{"compound": "Y2PtZn16", "space_group": "R3m", "method": "r²SCAN", "energy above hull [meV/atom]": 6, "cohesive energy [eV/atom]": 2.32, "states at Fermi level [per eV per atom]": 0.32, "unenhanced Sommerfeld coefficient [mJ/(mol K²)]": 14.4, "density [g/cm³]": 8.01, "formation energy with spin-orbit coupling [eV/atom]": -0.344}
{"compound": "LaMgZn10", "space_group": "Pmmm", "method": "r²SCAN", "energy above hull [meV/atom]": 71, "cohesive energy [eV/atom]": 1.89, "states at Fermi level [per eV per atom]": 0.26, "unenhanced Sommerfeld coefficient [mJ/(mol K²)]": 7.3, "density [g/cm³]": 6.67}
{"compound": "Pt7CuGe2", "space_group": "I4/mmm", "method": "r²SCAN", "energy above hull [meV/atom]": 27, "cohesive energy [eV/atom]": 5.43, "states at Fermi level [per eV per atom]": 0.54, "unenhanced Sommerfeld coefficient [mJ/(mol K²)]": 12.8, "density [g/cm³]": 16.57, "formation energy with spin-orbit coupling [eV/atom]": -0.254}
{"compound": "PtAg5", "space_group": "P4/mmm", "method": "r²SCAN", "energy above hull [meV/atom]": 27, "cohesive energy [eV/atom]": 3.34, "states at Fermi level [per eV per atom]": 0.30, "unenhanced Sommerfeld coefficient [mJ/(mol K²)]": 4.26, "density [g/cm³]": 12.07, "formation energy with spin-orbit coupling [eV/atom]": 0.003}
{"compound": "Fe8S4TeSe3", "space_group": "I4mm", "method": "PBEsol+DMFT", "remark": "doubtful: the result may have an error that comes from the set-up or the analysis", "electronic heat capacity coefficient γ [mJ/(mol K²)]": 28.58}
{"compound": "Sr5Ga9", "space_group": "R-3m", "method": "r²SCAN", "energy above hull [meV/atom]": 106, "cohesive energy [eV/atom]": 2.95, "states at Fermi level [per eV per atom]": 0.31, "unenhanced Sommerfeld coefficient [mJ/(mol K²)]": 10.2, "density [g/cm³]": 5.29}
{"compound": "Ti5Si4", "space_group": "P41212", "method": "r²SCAN", "vibrational entropy (50 K) [J/(mol K)]": 5.4, "vibrational entropy (100 K) [J/(mol K)]": 35.1, "vibrational entropy (200 K) [J/(mol K)]": 118.8, "vibrational entropy (298 K) [J/(mol K)]": 189.9, "vibrational entropy (600 K) [J/(mol K)]": 333.0, "vibrational entropy (1000 K) [J/(mol K)]": 444.6}
{"compound": "amorphous B37N31C27H5 at 2.925 g/cm³", "method": "r²SCAN+rVV10", "remark": "a learned potential made the glass; the glass is under strong stress", "vibrational entropy at 300 K [k_B per atom]": 0.611, "zero-point energy [meV/atom]": 161}
{"compound": "orthorhombic silicon diselenide (SiSe2)", "method": "r²SCAN+rVV10", "isochoric heat capacity (50 K) [J/(mol K)]": 25.8, "isochoric heat capacity (100 K) [J/(mol K)]": 41.7, "isochoric heat capacity (200 K) [J/(mol K)]": 58.8, "isochoric heat capacity (298 K) [J/(mol K)]": 66.0, "isochoric heat capacity (600 K) [J/(mol K)]": 72.3, "isochoric heat capacity (1000 K) [J/(mol K)]": 73.8}
{"compound": "Hf5Pd", "space_group": "P4/mmm", "method": "PBEsol+DMFT", "electronic heat capacity coefficient γ [mJ/(mol K²)]": 13.086}
{"compound": "Ag3Sn4", "space_group": "C2/m", "method": "r²SCAN", "energy above hull [meV/atom]": 108, "cohesive energy [eV/atom]": 2.99, "states at Fermi level [per eV per atom]": 0.35, "unenhanced Sommerfeld coefficient [mJ/(mol K²)]": 5.81, "density [g/cm³]": 8.08, "formation energy with spin-orbit coupling [eV/atom]": 0.110}
{"compound": "cadmium oxide (CdO)", "space_group": "P3m1", "lab value": "CdO (Fm-3m): standard entropy = 54.8 J/(mol K) (298.15 K, evaluated compilation)", "method": "r²SCAN", "vibrational entropy (50 K) [J/(mol K)]": 9.8, "vibrational entropy (100 K) [J/(mol K)]": 22.6, "vibrational entropy (200 K) [J/(mol K)]": 43.0, "vibrational entropy (298 K) [J/(mol K)]": 59.0, "vibrational entropy (600 K) [J/(mol K)]": 90.8, "vibrational entropy (1000 K) [J/(mol K)]": 115.6}
{"compound": "V2CoPtH", "space_group": "P4/mmm", "method": "r²SCAN", "energy above hull [meV/atom]": 33, "cohesive energy [eV/atom]": 4.77, "states at Fermi level [per eV per atom]": 0.46, "unenhanced Sommerfeld coefficient [mJ/(mol K²)]": 5.45, "density [g/cm³]": 11.01, "formation energy with spin-orbit coupling [eV/atom]": -0.355}
{"compound": "SrCu3Se3", "space_group": "P63/m", "method": "r²SCAN", "energy above hull [meV/atom]": 79, "cohesive energy [eV/atom]": 3.75, "states at Fermi level [per eV per atom]": 0.54, "unenhanced Sommerfeld coefficient [mJ/(mol K²)]": 8.96, "density [g/cm³]": 5.33}
{"compound": "Sc2MgAu4Ga", "space_group": "R-3m", "method": "r²SCAN", "energy above hull [meV/atom]": 70, "cohesive energy [eV/atom]": 4.00, "states at Fermi level [per eV per atom]": 0.40, "unenhanced Sommerfeld coefficient [mJ/(mol K²)]": 7.52, "density [g/cm³]": 11.18, "formation energy with spin-orbit coupling [eV/atom]": -0.730}
{"compound": "Nb3Se2", "space_group": "I4/mmm", "method": "PBEsol+DMFT", "electronic heat capacity coefficient γ [mJ/(mol K²)]": 4.540}